First-principles data

Pt2Ag5Au4 [#10] | DFT (r2SCAN) | E above hull: 74 meV/atom | cohesive energy Ec: 3.58 eV per atom | density of states at the Fermi energy: 0.31 per eV per atom | unrenormalised electronic heat capacity coefficient: 8.0 mJ/(mol K²) | density ρ: 14.89 g cm⁻³ | DFT+SOC formation energy: 0.002 eV per atom
Ba2HfNbN4 [P4mm] | DFT (r2SCAN) | E above hull: 72 meV/atom | cohesive energy Ec: 5.86 eV per atom | density of states at the Fermi energy: 0.49 per eV per atom | unrenormalised electronic heat capacity coefficient: 9.20 mJ/(mol K²) | density ρ: 7.15 g cm⁻³ | DFT+SOC formation energy: -1.354 eV per atom
Pd4Pt5 [#71] | DFT (r2SCAN) | E above hull: 12 meV/atom | cohesive energy Ec: 5.00 eV per atom | density of states at the Fermi energy: 1.86 per eV per atom | unrenormalised electronic heat capacity coefficient: 39.42 mJ/(mol K²) | density ρ: 17.12 g cm⁻³ | DFT+SOC formation energy: -0.030 eV per atom
ErPt [#62] | DFT (r2SCAN) (remark: 4f levels left out) | E above hull: 0.0 meV/atom | density of states at the Fermi energy: 0.52 per eV per atom | unrenormalised electronic heat capacity coefficient: 2.44 mJ/(mol K²) | density ρ: 14.2 g cm⁻³ | DFT+SOC formation energy: -1.416 eV per atom; vs observed: formation enthalpy = -237 kJ/mol (powder, direct synthesis calorimetry)
covellite CuS [P63/mmc] | DFT (r2SCAN) | E above hull: 8 meV/atom | cohesive energy Ec: 3.71 eV per atom | density of states at the Fermi energy: 0.28 per eV per atom | unrenormalised electronic heat capacity coefficient: 1.32 mJ/(mol K²) | density ρ: 4.73 g cm⁻³; vs observed: cohesive energy = 668 kJ/mol (heats of formation), density = 4.8 g/cm³ (covellite)
LaMoPO [#129] | DFT (r2SCAN) | E above hull: 20 meV/atom | cohesive energy Ec: 6.00 eV per atom | density of states at the Fermi energy: 0.31 per eV per atom | unrenormalised electronic heat capacity coefficient: 2.92 mJ/(mol K²) | density ρ: 6.49 g cm⁻³
Ba3IrC4 [#12] | DFT (r2SCAN) | E above hull: 0.0 meV/atom | cohesive energy Ec: 5.70 eV per atom | density of states at the Fermi energy: 0.35 per eV per atom | unrenormalised electronic heat capacity coefficient: 6.64 mJ/(mol K²) | density ρ: 6.17 g cm⁻³ | DFT+SOC formation energy: -0.228 eV per atom
LaOTeS2 [#129] | DFT (r2SCAN) | E above hull: 30 meV/atom | cohesive energy Ec: 4.71 eV per atom | density of states at the Fermi energy: 0.15 per eV per atom | unrenormalised electronic heat capacity coefficient: 1.80 mJ/(mol K²) | density ρ: 5.26 g cm⁻³ | DFT+SOC formation energy: -1.716 eV per atom